When C12H24Al2F12N24Zn3 (space group #148) is calculated with r²SCAN+rVV10, the zinc 3d occupation number per atom is 10, the centre of gravity of the occupied Zn 3d states with respect to the top of the valence band is -4.64 eV, the aluminum 3p occupation number per atom is 0.5, the centre of gravity of the occupied Al 3p states with respect to the top of the valence band is -4.88 eV, the carbon 2p occupation number per atom is 2.2 and the centre of gravity of the occupied C 2p states with respect to the top of the valence band is -6.27 eV.

We ran DFT-PBEsol on a neutral missing Nb atom in ordered Ta0.25Nb0.75C (space group #221) (32 atoms per supercell) and found that its density of states within about 0.4 eV of the Fermi energy is 0.339 states/eV per atom.

When Co4AgAl5 (space group P4/mmm) is calculated with DFT-r2SCAN, the incompressibility is 156 GPa.

When Fr2MnV2O6Br2 (space group Cmm2) is calculated with r²SCAN+U, the splitting between the top valence band and the next same-spin band is 0.16 eV.

When brannerite-type MnV2O6 (space group C2/m) is calculated with r²SCAN+U, the average volume per atom is 11 Å^3/atom. Measurements on it find a volume of 11.39 Å³/atom (diffraction).

We ran DFT-r2SCAN on C6Nb7 (space group #166) and found that its average volume per atom is 12 Å^3/atom.

When P-3m1 HfS2(0001) on I-4 InPS4(100) is calculated with r²SCAN+rVV10 with HSE06 band edges, the valence band offset E_v(film) − E_v(substrate) is 0.628 eV and the conduction band offset E_c(film) − E_c(substrate) is -0.992 eV.

We ran PET-OMat-S (machine-learned potential) on Ag4Cu3Pt (space group #12) and found that its heat of formation is 0.1 eV per atom.

When silver thiogallate (AgGaS2) (space group #31) is calculated with vdW-DF3-opt1, the density of states within about 0.2 eV of the Fermi energy is 0.041 states/eV per atom.

We ran DFT-PBEsol on BaBiCu (space group #187) and found that its density of states within about 0.4 eV of the Fermi energy is 0.358 states/eV per atom.

We ran rVV10 on SnSeS4 (space group P2/m) (remark: without LO-TO splitting) and found that its maximum zone-center phonon frequency (no LO-TO splitting) is 321 cm⁻¹.

We ran PET-OMat-S (machine-learned potential) on HgMgS4Zn2 (space group #160) and found that its average volume per atom is 23 Å^3/atom.